crystal, symmetry, system, observed, theory, remark, result
Mg4Ir2SnSi, P-6m2, -, -, r²SCAN, -, Ir–Si nearest-neighbor distance 2.52 Å; Ir–Sn nearest-neighbor distance 2.52 Å; Mg–Ir nearest-neighbor distance 2.82 Å; Mg–Mg nearest-neighbor distance 2.87 Å
RbTlMnSe2, "C2/m, No. 12", -, -, HSE06, -, computed minimum direct energy gap 2.51 eV; computed E_gap with SO coupling 2.15 eV
SrCu2SbAs, "P4/nmm, No. 129", -, -, r²SCAN, -, "ħω_p (intraband, unscreened) 4.59 eV; lowest of the three principal unscreened plasma energies 2.60 eV; energy of the lowest plasmon mode 14.11 eV; solar absorptance of an opaque sample 47 %; light transmittance τ_v of a 10 nm layer 50 %; spectral extent of optical hyperbolicity 0.18 eV"
Cm2Cu2I, "P-6m2, No. 187", -, -, r²SCAN+rVV10, -, density of states at the Fermi level 0.44 per eV per atom
kesterite-type Ag2ZnGeSe4, -, "point defect Li_Zn, in the growth that favours it most", -, r²SCAN with HSE06 band edges, -, defect formation energy E^f for a mid-gap Fermi level 0.17 eV
Na2SnIr2S6, "C2/m, No. 12", -, -, r²SCAN, -, Na-site V_zz -0.35 ×10²¹ V/m²; asymmetry parameter of the electric field gradient at Na 0.59; Na quadrupolar coupling constant C_Q (absolute value) 0.873 MHz; maximum sodium nuclear quadrupole resonance (NQR) frequency 0.461 MHz; Sn-site V_zz 9.81 ×10²¹ V/m²; asymmetry parameter of the electric field gradient at Sn 0.43
In3Al3As2N3Sb, "Cm, No. 8", -, -, HSE06, doubtful: it includes the strain energy of another functional's geometry, mixing energy relative to In3Al3As5Sb and In3Al3N5Sb in the Cm structure 171.0 meV/atom
Gd2Si2O7, "C2/m, No. 12", "+1.5% biaxial strain in the (100) plane, other dimensions held", -, r²SCAN, -, largest local spin magnetic moment μ_spin 6.929 Bohr magnetons; energy relative to the unstrained structure 5.356 meV/atom; avg. in-plane stress (+ = tension) 4.161 GPa
NbRh3Ga2, "P4/mmm, No. 123", -, -, r²SCAN, -, modulus of elasticity in shear 104 GPa; elastic modulus (E) 270 GPa; Poisson's ratio (μ) 0.30; theoretical density 10.5 g/cm^3; bulk modulus (K) 226 GPa; universal elastic anisotropy index 0.12
ZnAl2O4 spinel, "Fd-3m, No. 227", -, "highest zone-centre phonon 758 cm⁻¹ (single crystal, Raman)", HSE06, without LO-TO splitting, top zone-centre optical mode 784 cm⁻¹
C18H14Cl4N2O6, "P-1, No. 2", -, -, r²SCAN+rVV10 shifted to the HSE06 gap, -, direct-transition absorption onset at α = 1 × 10⁴ cm⁻¹ 3.16 eV; computed offset of the absorption onset above the band gap 0.10 eV; direct-transition absorption onset at α = 10 × 10⁴ cm⁻¹ 4.54 eV; absorption coefficient at 589 nm from direct transitions 0.00 per μm; theoretical maximum power conversion efficiency of a 0.5 μm thick solar cell from direct absorption 1.3 %
NiTi2O5, "Cmcm, No. 63", -, -, r²SCAN+U, -, enthalpy of formation -2.75 eV/atom
Ga7BN8, "Cm, No. 8", "(021) slab, Ga3BN4 termination above Ga4N3, from the bulk band edges", -, r²SCAN, -, E_vac − E_CBM 3.59 eV
Ca2BeN2, "I4/mmm, No. 139", -, -, HSE06, -, "lattice contribution to the a-axis thermal conductivity at 300 K (HSE06 + BTE) 15.58 W/m·K; lattice thermal conductivity along the b axis at 300 K from the Boltzmann transport equation with HSE06 15.58 W/m·K; c-axis κ_l at T = 300 K obtained by solving the BTE at the HSE06 level 11.00 W/m·K; mean free path above which phonons carry half of the heat at 300 K (Boltzmann transport, HSE06) 26.1 nm; HSE06-BTE average κ_lat at 300 K with no isotope scattering 14.52 W/m·K; four-phonon scattering fraction for heat-carrying phonons at 300 K (BTE, HSE06) 8.6 %"
Tl2PaSb2Se6, C2/m, -, -, r²SCAN+rVV10 shifted to the HSE06 gap, -, static index of refraction (electronic only) 3.03; ε_∞ 9.20; refractive index at 589 nm 3.38; double refraction at long wavelengths 0.216; birefringence Δn at 589 nm 0.349; direct-transition absorption onset at α = 1 × 10⁴ cm⁻¹ 2.00 eV
HfNi2Pt, "Cmcm, No. 63", -, -, r²SCAN, -, Ni–Pt nearest-neighbor distance 2.57 Å; Hf–Ni nearest-neighbor distance 2.63 Å
ordered In0.5Ga0.5F2, "C2/c, No. 15", -, -, r²SCAN shifted to the HSE06 gap, -, refractive index along a* (λ = 589 nm) 1.80; real part of the refractive index for E ∥ b at 589 nm 1.93; c-axis refractive index at 589 nm 2.07
CuBi, Pmma, -, -, r²SCAN+rVV10, -, average volume per atom 21.7 Å³/atom
YFe2GaGe, "I4mm, No. 107", -, -, revTPSS, -, enthalpy of formation -0.45 eV/atom
K2Ni2TeO6, C2/m, -, -, r²SCAN+U, -, m_h* along b 5.5 m₀; m_h at 5° to [100] 22 m₀
Ti4Ni3Pd, "R-3m, No. 166", -, -, r²SCAN, -, enthalpy of formation -0.36 eV/atom
Rb2ZrCl2I4, "C2/m, No. 12", +1% biaxial strain in the (001) plane, -, r²SCAN, -, lowest zone-centre optic mode frequency (negative when imaginary) 10.21 cm⁻¹
YBO2Se, "Cmc21, No. 36", "point defect F_O, site 4a at 0 0.12 0.52", -, r²SCAN with HSE06 band edges, -, "zero-phonon transition energy for hole capture by the q = 0 defect 2.58 eV; lattice reorganization energy λ (h⁺ capture, initial q = 0) 2.39 eV; mean energy of the phonons coupled to hole capture by a centre of charge 0 79 meV; lower bound on the electron–phonon coupling strength (Huang–Rhys S) for hole capture at defect charge 0 30.3; classical hole capture barrier (q = 0) 0.00 eV"
C20H20S2, "P-1, No. 2", at 2 GPa, -, HSE06+D3, -, lattice parameter a 4.360 Å; unit cell dimension b 7.527 Å; unit-cell edge length c 11.00 Å; theoretical density 1.517 g/cm^3; average nearest-neighbor distance 1.174 Å; minimum first-shell distance around C 1.080 Å
Ti3Pt2Ga, "P4/mmm, No. 123", -, -, optB88-vdW, -, enthalpy of formation -0.78 eV/atom
HfPd5Pt6, "P2/m, No. 10", -, -, r²SCAN, -, enthalpy of formation -0.40 eV/atom
Ca2MgAl3, "R-3m, No. 166", -, -, r²SCAN, -, average volume per atom 22.6 Å³/atom
film of perovskite GdScO3 (001) on cubic La2O3 (110), -, -, -, r²SCAN+rVV10 with HSE06 band edges, 4f levels left out, hole barrier from the film into the substrate -0.21 eV; electron barrier from the substrate into the film 1.16 eV
BaSnF4, R-3m, -, "BaSnF4 (tetragonal, P4/nmm): density 5.15 g/cm³ (X-ray density)", r²SCAN, -, formation energy relative to the convex hull 128 meV/atom; E_coh 4.68 eV/atom; theoretical density 5.08 g/cm^3; DFT+SOC formation energy -3.204 eV/atom
TiMoSn, "I4/mmm, No. 139", -, -, SevenNet-0 (machine-learned potential), -, lowest zone-centre optic mode frequency (negative when imaginary) 42.92 cm⁻¹
KNdPdO3, "C2/m, No. 12", -, -, r²SCAN, -, mean on-site force constant Φ_ii of K 46 N/m; mean on-site force constant Φ_ii of Nd 199 N/m; mean on-site force constant Φ_ii of Pd 329 N/m; mean on-site force constant Φ_ii of O 159 N/m
Sr2CuFeO3Se, "P4/nmm, No. 129", -, -, optPBE-vdW, -, magnetic moment 0.53 μB per atom